When ScRu₂Ga [Fm3̄m, cubic] (in the ScCu₂Ga lattice) is calculated with PBEsol+DMFT, the Sommerfeld parameter γ is 13.280 mJ/(mol K²). We ran r²SCAN on Zr₆Co₂Sn [Immm, orthorhombic] and found that its E above hull is 116 meV atom⁻¹, its cohesion energy is 5.42 eV per atom, its DOS at EF is 0.99 per eV per atom, its bare electronic specific heat coefficient γ is 21.06 mJ/(mol K²), its density is 7.08 g/cm^3 and its energy of formation including the spin-orbit interaction is -0.215 eV per atom. We ran r²SCAN on YCoSn₂ [Cmcm, orthorhombic] and found that its E above hull is 77 meV atom⁻¹, its cohesion energy is 4.24 eV per atom, its DOS at EF is 0.40 per eV per atom, its bare electronic specific heat coefficient γ is 3.80 mJ/(mol K²), its density is 7.72 g/cm^3 and its energy of formation including the spin-orbit interaction is -0.402 eV per atom. We ran r²SCAN on SrRh2SiP [I4mm] and found that its E above hull is 30 meV atom⁻¹, its cohesion energy is 5.16 eV per atom, its DOS at EF is 0.49 per eV per atom, its bare electronic specific heat coefficient γ is 5.80 mJ/(mol K²) and its density is 6.68 g/cm^3. We ran r²SCAN on ordered In₀.₂₅Al₀.₇₅P [P4̄3m, cubic] and found that its volume V at T = 300 K is 21.86 Å3/atom, its density at 300 K is 3.04 g/cm^3, its static-lattice bulk modulus is 85 GPa, its bulk modulus B at 0 K is 83 GPa, its bulk modulus B at 300 K is 83 GPa and its heat capacity at constant pressure (T = 300 K) is 42.2 J/(mol K). When amorphous B46N46H8 at 2.975 g/cm³ is calculated with r²SCAN+rVV10 (remark: a learned potential made the glass; the glass is under strong stress), the S_vib(300 K) is 0.597 k_B per atom and the ZPVE is 165 meV atom⁻¹. We ran r²SCAN on TiRh₄Zn₂Si [P4/mmm, tetragonal] and found that its E above hull is 0.0 meV atom⁻¹, its cohesion energy is 5.06 eV per atom, its DOS at EF is 0.23 per eV per atom, its bare electronic specific heat coefficient γ is 4.40 mJ/(mol K²) and its density is 9.66 g/cm^3. When Rh₇Ir₅ [Cmmm, orthorhombic] is calculated with r²SCAN, the E above hull is 4 meV atom⁻¹, the cohesion energy is 6.16 eV per atom, the DOS at EF is 1.10 per eV per atom, the bare electronic specific heat coefficient γ is 31.2 mJ/(mol K²), the density is 16.72 g/cm^3 and the energy of formation including the spin-orbit interaction is -0.034 eV per atom. When Ti₄O₅ [I4/m, tetragonal] is calculated with r²SCAN, the E above hull is 56 meV atom⁻¹, the cohesion energy is 6.61 eV per atom, the DOS at EF is 0.39 per eV per atom, the bare electronic specific heat coefficient γ is 8.28 mJ/(mol K²) and the density is 5.00 g/cm^3. We ran r²SCAN on amorphous Fe₅₇B₂₀Nb₁₃Co₁₀ alloy (remark: a learned potential made the glass) and found that its S_vib(300 K) is 3.12 k_B per atom and its ZPVE is 47.4 meV atom⁻¹. When YNbO4 [P2/c] is calculated with PBEsol, the mean electronic dielectric constant ε∞ is 4.987, the directionally averaged linear coefficient of thermal expansion (CTE) at 300 K is 7.189 ppm/°C, the mean Gruneisen parameter ⟨γ⟩ (300 K) is 1.294, the Cp (300 K) is 114.78 J/(mol K), the entropy S at T = 298.15 K is 108.84 J/(mol K) and the orientationally averaged refractive index in the long-wavelength limit is 2.233. When ordered LaSb₀.₅P₀.₅ [P4/mmm, tetragonal] is calculated with r²SCAN+rVV10, the E above hull is 93 meV atom⁻¹, the cohesion energy is 5.28 eV per atom, the DOS at EF is 0.04 per eV per atom, the bare electronic specific heat coefficient γ is 0.18 mJ/(mol K²), the density is 5.69 g/cm^3 and the energy of formation including the spin-orbit interaction is -1.580 eV per atom. We ran r²SCAN on La₆Fe [Pnma, orthorhombic] and found that its E above hull is 102 meV atom⁻¹, its cohesion energy is 3.93 eV per atom, its DOS at EF is 0.95 per eV per atom, its bare electronic specific heat coefficient γ is 15.61 mJ/(mol K²) and its density is 5.99 g/cm^3. When amorphous 20.4Ta₂O₅–40.8TiO₂–11.2Bi₂O₃–27.6TeO₂ (mol%) is calculated with r²SCAN+rVV10 (remark: a learned potential made the glass), the S_vib(300 K) is 2.59 k_B per atom and the ZPVE is 67.3 meV atom⁻¹. When Cu₂InBSe₄ [I4̄2m, tetragonal] is calculated with hybrid HSE06, quasi-harmonic to first order, at constant pressure, with the electrons' part, if any, the constant-pressure heat capacity Cp at 300 K (HSE06) is 182.4 J/(mol K). We ran PET-OMAD-S (machine-learned potential) on K₂S (potassium sulfide) [Fm3̄m, cubic] and found that its lowest q = 0 optical phonon frequency ν_opt (minus sign if imaginary) is 125.0 1/cm, its directionally averaged linear coefficient of thermal expansion (CTE) at 300 K is 32.15 ppm/°C, its mean Gruneisen parameter ⟨γ⟩ (300 K) is 1.566, its Cp (300 K) is 75.72 J/(mol K) and its entropy S at T = 298.15 K is 119.19 J/(mol K). In experiments on it, the heat capacity is 74.68 J/(mol K) (298.15 K). We ran r²SCAN on PuGa₂ [P6/mmm, hexagonal] and found that its E above hull is 0.0 meV atom⁻¹, its cohesion energy is 3.51 eV per atom, its DOS at EF is 0.75 per eV per atom, its bare electronic specific heat coefficient γ is 5.31 mJ/(mol K²), its density is 10.46 g/cm^3 and its energy of formation including the spin-orbit interaction is -0.526 eV per atom. As measured, it has a density of 9.77 g/cm³ (AlB2 type, X-ray) and a formation enthalpy of -189.9 kJ/mol (solution calorimetry). We ran r²SCAN on ZrMnNiSi₂ [I4̄m2, tetragonal] and found that its E above hull is 74 meV atom⁻¹, its cohesion energy is 5.24 eV per atom, its DOS at EF is 0.55 per eV per atom, its bare electronic specific heat coefficient γ is 6.50 mJ/(mol K²) and its density is 6.08 g/cm^3. We ran r²SCAN on SrSnSe₂F [P4/nmm, tetragonal] and found that its E above hull is 44 meV atom⁻¹, its cohesion energy is 4.13 eV per atom, its DOS at EF is 0.14 per eV per atom, its bare electronic specific heat coefficient γ is 1.65 mJ/(mol K²), its density is 5.26 g/cm^3 and its energy of formation including the spin-orbit interaction is -1.927 eV per atom. We ran r²SCAN on Y₆PdSe₂S₃ [C2/m, monoclinic] and found that its E above hull is 27 meV atom⁻¹, its cohesion energy is 5.50 eV per atom, its DOS at EF is 0.46 per eV per atom, its bare electronic specific heat coefficient γ is 13.1 mJ/(mol K²) and its density is 5.46 g/cm^3. We ran PBEsol+DMFT on Ti₂GaN MAX phase and found that its Sommerfeld parameter γ is 4.744 mJ/(mol K²). When Y₂RhSe [Cmcm, orthorhombic] is calculated with r²SCAN, the E above hull is 24 meV atom⁻¹, the cohesion energy is 5.49 eV per atom, the DOS at EF is 0.63 per eV per atom, the bare electronic specific heat coefficient γ is 5.92 mJ/(mol K²) and the density is 6.51 g/cm^3. When BaSrRh₂Co₂As₄ [C222, orthorhombic] is calculated with PBEsol+DMFT, the Sommerfeld parameter γ is 28.68 mJ/(mol K²). We ran r²SCAN on Ti₈IrAl₂ [Immm, orthorhombic] and found that its E above hull is 77 meV atom⁻¹, its cohesion energy is 5.06 eV per atom, its DOS at EF is 0.77 per eV per atom, its bare electronic specific heat coefficient γ is 20.0 mJ/(mol K²), its density is 5.64 g/cm^3 and its energy of formation including the spin-orbit interaction is -0.357 eV per atom. We ran r²SCAN on Dy3Ru2Ge3 [Cmcm] and found that its E above hull is 15 meV atom⁻¹, its DOS at EF is 0.39 per eV per atom, its bare electronic specific heat coefficient γ is 7.28 mJ/(mol K²) and its density is 9.46 g/cm^3. We ran r²SCAN on Rh₃PdSi₂ [Pmc2₁, orthorhombic] and found that its E above hull is 10 meV atom⁻¹, its cohesion energy is 5.70 eV per atom, its DOS at EF is 0.57 per eV per atom, its bare electronic specific heat coefficient γ is 8.04 mJ/(mol K²) and its density is 9.67 g/cm^3. We ran PBEsol+DMFT on Mn₅Ni [Pmmm, orthorhombic] and found that its Sommerfeld parameter γ is 27.456 mJ/(mol K²). When PdBi₂(s) is calculated with r²SCAN, the relative formation volume ΔVf/V_elements is -13.06 %, the heat of formation is -58.02 kJ/mol, the energy relative to the lowest-energy decomposition products is 0.99 kJ/mol, the Young's modulus of elasticity is 53.400 GPa, the inverse volume compressibility is 56.9 GPa and the shear modulus is 19.9 GPa. When SrFe₂Se₄ [I4/m, tetragonal] ((001) biaxial strain, ε = +0.8%) is calculated with PBEsol+DMFT, the Sommerfeld parameter γ is 30.758 mJ/(mol K²). We ran r²SCAN on Rh₂Ir₃S₈ [C2/m, monoclinic] and found that its E above hull is 93 meV atom⁻¹, its cohesion energy is 4.77 eV per atom, its DOS at EF is 0.47 per eV per atom, its bare electronic specific heat coefficient γ is 14.4 mJ/(mol K²), its density is 7.80 g/cm^3 and its energy of formation including the spin-orbit interaction is -0.467 eV per atom. We ran PBEsol+DMFT on FeMn₂Ni [P2/m, monoclinic] and found that its Sommerfeld parameter γ is 44.84 mJ/(mol K²). We ran r²SCAN on Hf₁₀Ge₇ [P3̄1m, trigonal] and found that its E above hull is 26 meV atom⁻¹, its cohesion energy is 6.07 eV per atom, its DOS at EF is 0.43 per eV per atom, its bare electronic specific heat coefficient γ is 17.3 mJ/(mol K²), its density is 11.95 g/cm^3 and its energy of formation including the spin-orbit interaction is -0.734 eV per atom.